Computed values

CsCl-type thallium bromide, geometry optimized at the r²SCAN+rVV10 level by HISS => theoretical band gap Eg 2.68 eV; vs measured: band gap = 2.68 eV
ordered BaMg0.75Cd0.25 in Im-3m, #229 by r2SCAN => theoretical band gap Eg 0.00 eV
AgGe2As3 in Cc by r2SCAN => theoretical band gap Eg 0.00 eV
Cs4NiP2S8 in P-1, #2 by r2SCAN+rVV10 => theoretical band gap Eg 1.58 eV
TlTcH2Br8 in C2/m, #12 by HSE06 => theoretical band gap Eg 0.91 eV
Na2SeO4 (sodium selenate) in Fddd, #70 by GW (G0W0@r2SCAN) => theoretical band gap Eg 7.47 eV
AgSb2O6 in C2/m, #12 by r2SCAN => theoretical band gap Eg 0.20 eV
HgOS in Ama2, #40 by HSE06 => theoretical band gap Eg 3.00 eV
ordered Hf0.5Zr0.5As0.5P0.5 in P-3m1, #164 by r2SCAN => theoretical band gap Eg 0.00 eV
ordered KGa0.5Al0.5F3 in R-3, #148 by HSE06 => theoretical band gap Eg 5.61 eV
Ba5As3 in P6_3/mcm, #193, biaxially strained by +4.5% in the (0001) plane by HSE06 => theoretical band gap Eg 0.00 eV
Ca2LaTaO6 in R-3, +1.6% biaxial strain in the (0001) plane by HSE06 => theoretical band gap Eg 4.87 eV
Y5SbTe5 in C2/m, #12 by r2SCAN+rVV10 => theoretical band gap Eg 0.00 eV
RbAuPuSe3 in Cmcm by HSE06 => theoretical band gap Eg 0.53 eV
Ca2NiAsO6 in P2_1/m, #11 by HSE06 => theoretical band gap Eg 1.13 eV
CsK2As in Fm-3m, #225 by HSE06 => theoretical band gap Eg 1.73 eV